Crystal, Space group, System, Functional, Remark, Result, observed
ordered Cs0.5Rb0.5LiS, "P4mm, no. 99", -, PBEsol, -, εs 8.8, -
PdRh2Nb2, "C2/m, no. 12", -, r2SCAN, -, interband contribution to ε2 at 3 eV 25; interband contribution to ε2 at 5 eV 10, -
Cs2CuCl4 (cesium tetrachlorocuprate), "Pnma, no. 62", -, r2SCAN, -, elastic stiffness constant C33 24.2 GPa; elastic stiffness constant C44 1.8 GPa; elastic stiffness constant C66 4.1 GPa, -
double perovskite MoYSr2O6, -, -, r²SCAN+U, -, convex hull distance ΔE_hull 0.0 meV atom⁻¹; mass density 5.44 g/cm3, -
Ba2AuP, R3m, -, r²SCAN+rVV10, -, convex hull distance ΔE_hull 102 meV atom⁻¹; E_coh 3.95 eV/atom; mass density 5.81 g/cm3; formation enthalpy with spin-orbit coupling -0.965 eV/atom, -
Fm-3m ZrO2(111) on I41/amd GdVO4(100), -, -, r²SCAN+rVV10 with HSE06 band edges, 4f levels left out, valence band lineup (ZrO2 measured from GdVO4) 0.268 eV; conduction band lineup (ZrO2 measured from GdVO4) 0.804 eV, -
C14H14N4O6, P-1, at 1.5 GPa, rVV10, -, V/N 8.3 Å³/atom, "C14H14N4O6 (P-1) at ambient pressure: volume = 9.58 Å³/atom (150 K, diffraction)"
NbAm2YbO6, "P2_1/c, no. 14", -, r2SCAN, -, V/N 13.8 Å³/atom, -
InAuS2, "P4_2/m, no. 84", -, PBEsol, -, average electron effective mass 0.91 m_e, -
spinel nickel germanate, -, under uniaxial strain of +3% in the [110] direction, SCAN, -, largest on-site spin moment 1.675 μ_B, "unstrained Ni2GeO4 (cubic, Fd-3m): ordered moment = 2.2 μB (for Ni, 4.2 K)"
BaFe3P3O12, "Imma, no. 74", -, r²SCAN+U, -, total magnetic moment per atom 0.16 μB per atom, -
orthorhombic potassium thiocyanate, -, -, AFQMC on cohesion (with the RPA's size correction), -, AFQMC cohesive energy 4.60 eV/atom; ratio of the correlation contribution to the total cohesive energy 39 %, -
NiSBr, "Pmmn, no. 59", -, HSE06, -, calculated direct gap Eg^dir 0.38 eV, -
Al5Fe6Mo, "Immm, no. 71", -, r2SCAN, -, mean Bader charge on molybdenum atoms 0.01 e; mean Bader charge on iron atoms -1.24 e; mean Bader charge on aluminum atoms 1.48 e, -
KCsTeF6, "P312, no. 149", sheared by +1.2% between the [0001] and [11-20] axes, HSE06+BSE, -, Eb (lowest direct exciton) 2.191 eV; lowest optically allowed excitonic transition energy 3.227 eV; optical absorption threshold at 10 per micron 3.163 eV; spectral reflectance at 589 nm 5.436 %; refractive index at a wavelength of 589 nm 1.608, -
NaNb3O8 (sodium triniobate), "Ibam, no. 72", -, r2SCAN, without LO-TO splitting, highest optical phonon frequency at Γ 863 cm^-1, -